DFT results

Calculations on Na4P2S6 (C2/m) (at 300 K) with r²SCAN yield a median free path ℓ of the phonons that carry heat of 11 nm, a median phonon group velocity (heat-carrying modes) of 2.3 km s⁻¹ and a median phonon lifetime (heat-carrying modes) of 4.5 ps.

With r²SCAN, we obtain for La2Ni2Al (C2/c) a ρλ figure of merit along the worst transport axis of 23.6 ×10⁻¹⁶ Ω m².

Calculations on In incorporated on the Cd sublattice in Cu2CdSiSe3S (Cm) with r2SCAN with HSE06 band edges yield a number of unpaired spins in charge state +1 of 0.00, a number of unpaired spins in charge state 0 of 1 and a number of unpaired spins in charge state -1 of 0.00.

Calculations on Sc2RhB6 (Pbam) with r²SCAN yield an absorption cross section per unit volume of a small sphere in water from 400 to 700 nm of 13 μm²/μm³ and an absorption cross section per unit volume of a small sphere in water from 700 to 1350 nm of 6.8 μm²/μm³.

Calculations on InTe (Cm) with vdW-DF3-opt2 yield a volume of 35.8 A^3/atom. Measurements on InTe (Fm-3m) find a volume of 29.22 Å³/atom (diffraction).

Calculations on electrons in Cs2Se3 (Cmc21) with r2SCAN with spin–orbit coupling (remark: The undoped crystal's own electrons and holes change the coefficient by 10 μV/K or more up to 10¹⁸ per cm³ at 900 K, and the second set's often at heavier doping and lower temperature too. Those values hang on the gap, and on giving electrons and holes the same relaxation time. r2SCAN usually makes a gap too narrow. HSE06 gives these bands a gap of 1.63 eV) yield a (S²σ/τ)_max at T = 300 K of 5.4 ×10¹⁰ W/(m K² s), a (S²σ/τ)_max at T = 600 K of 14 ×10¹⁰ W/(m K² s) and a (S²σ/τ)_max at T = 900 K of 23 ×10¹⁰ W/(m K² s).

With r²SCAN, we obtain for HgZrF6 (R-3) (remark: doubtful: it relaxed to a cell whose proportions differ from the given one's by over 8%) a Debye temperature from elastic constants of 170.9 K.

Calculations on Sr2CuAg4Al5 (Amm2) with r²SCAN yield a bare plasma frequency ω_pl of 3.07 eV, a root mean square (RMS) electron velocity on the Fermi surface of 5.05 ×10⁵ m/s, an interconnect figure of merit ρλ of 28.1 ×10⁻¹⁶ Ω m², a minimum plasma frequency of 3.00 eV, a highest plasma frequency ω_p in any direction of 3.14 eV and a ρλ product along the best axis of 26.2 ×10⁻¹⁶ Ω m².

With r²SCAN, we obtain for TaCu5 (P4/mmm) a density of states at the Fermi level with spin-orbit coupling of 0.51 per eV per atom and an E_coh with spin-orbit coupling of 4.43 eV/atom.

Calculations on electrons in AlTaO4 (C2/m) with r2SCAN with spin–orbit coupling yield a S at carrier concentration 1e+18 cm⁻³ and T = 600 K of -702 μV K⁻¹, a S at carrier concentration 1e+19 cm⁻³ and T = 600 K of -503 μV K⁻¹, a S at carrier concentration 1e+20 cm⁻³ and T = 600 K of -306 μV K⁻¹ and a S at carrier concentration 1e+21 cm⁻³ and T = 600 K of -121 μV K⁻¹.

Calculations on UHIBr (R3m) with r2SCAN+rVV10 yield a nearest-neighbour bond length d(U–H) of 2.33 angstrom, a nearest-neighbour bond length d(U–Br) of 3.03 angstrom and a nearest-neighbour bond length d(H–I) of 3.18 angstrom.

Calculations on Pd12AgAl3 (P4/mmm) with r²SCAN yield a real permittivity ε′ at 633 nm of -9.1 and an imaginary part of the dielectric function at 633 nm of 22.